First-principles data

Q: What does r2SCAN+rVV10 give for C8H14ClNO [P21]?
A: The quadrupole coupling size (N) is 1.28 MHz, the highest NQR line (N) is 1.12 MHz, the field gradient Vzz (Cl) is -3.42 ×10²¹ V/m², the field gradient's asymmetry (Cl) is 0.13, the quadrupole coupling size (Cl) is 6.76 MHz and the highest NQR line (Cl) is 3.39 MHz.

Task: estimate the r²SCAN result for Ba1 Ca1 Sr6 [C2/m].
Answer: field gradient's asymmetry (Ba) 0.23 and field gradient's asymmetry (Ca) 0.73

Task: estimate the r²SCAN result for Al1 Hf1 In1 Ti1 [P4mm] (remark: metallic, and in good metals electrons carry most of the heat).
Answer: electronic thermal conductivity by Wiedemann Franz at 300 K 35 W/(m K), bulk over shear modulus 1.72, longitudinal sound speed 4.88 km/s, transverse sound speed 2.79 km/s, mean sound speed 3.10 km/s, Debye temperature 347 K and minimum lattice thermal conductivity 0.82 W/(m K)

Task: estimate the HSE06 result for As1 Au1 Na2 S4 [Pmn21].
Answer: calculated smallest direct gap 1.985 eV

Task: estimate the r2SCAN+U shifted to the HSE06 gap result for Ca1 Mo2 O6 Y1 [Pm].
Answer: calculated onset above band gap 0.18 eV, onset of direct absorption at 10 per μm 2.03 eV, direct absorption at 589 nm 18 per μm and efficiency of an ideal solar cell 0.5 μm thick by direct absorption 25.8 %

Q: What does r²SCAN give for Sr4Mg3 [I4/mmm]?
A: The mean interband ε2 from 800 to 2500 nm is 30.

Task: estimate the r2SCAN+rVV10 with HSE06 band edges result for N incorporated on the Te sublattice (N_Te) in In2 Se2 Te1 [I41md].
Answer: transition level above valence band (0/-1) 1.30 eV and transition level below conduction band (0/-1) 0.91 eV

Task: estimate the r²SCAN result for Co3 Fe2 Ge1 [P-3m1].
Answer: site moments (Fe) 3.14 μB

Q: What does GGA-PBEsol give for Al1 Bi1 Br6 [R-3]?
A: The median energy of the optical transitions is 4.489 eV.

Task: estimate the r2SCAN with HSE06 band edges result for vanadium incorporated on the Cu sublattice in Cu1 In1 S3 Sr1 [P21/m] (at the chemical potential limit most favorable to the defect).
Answer: formation energy with Fermi level in mid gap 1.71 eV

Task: estimate the r²SCAN result for stannite Cu2HgSnSe4 [I-42m] (at 300 K).
Answer: median free path (heat carriers) 76 nm, median speed (heat carriers) 1.8 km/s and median lifetime (heat carriers) 42 ps

Task: estimate the r2SCAN+U+rVV10 result for C7H9CoNO7 [P-1].
Answer: hole mass within layers 2.0 m_e, hole density of states mass 3.1 m_e, effective density of valence states at 300 K 1.3e+20 per cm³, distance to the next valence band of its spin 0.00 eV and distance to the valence top of the other spin 0.12 eV

Task: estimate the GGA-PBEsol result for barium zincate [P3121] (under uniaxial strain of -2% in the [1-100] direction).
Answer: volume 16.4 Å³ per atom
Experimentally, unstrained BaZnO2 (P3121) has a volume of 16.84 Å³/atom (diffraction).

Q: What does PET-OMat-S (machine-learned potential) give for Si1 Sn1 [I213]?
A: The volume is 24.4 Å³ per atom.

Task: estimate the HSE06 result for Zr on In's site in corundum-type In2O3 [R-3c].
Answer: transition level above valence band (+1/0) 2.72 eV and transition level below conduction band (+1/0) 0.02 eV

Task: estimate the r²SCAN result for V6W3Ru [P21/m].
Answer: states at Fermi level with spin-orbit coupling 0.60 per eV per atom and cohesive energy with spin-orbit coupling 5.84 eV/atom